Calculated properties

Compound; Symmetry; Theory; Formation energy from the elements [eV/atom]; experiment
TiS2 (titanium disulfide); P-3m1, No. 164; HSE06+D3; -1.47; formation enthalpy = -407 kJ/mol (powder, thermochemical tables of Kubaschewski et al.)